Computed values

tetragonal Pt<sub>2</sub>Si; optB88-vdW; a: 3.973 angstrom; length of lattice vector c: 6.045 angstrom [measured: a = 3.933, c = 5.91 Å]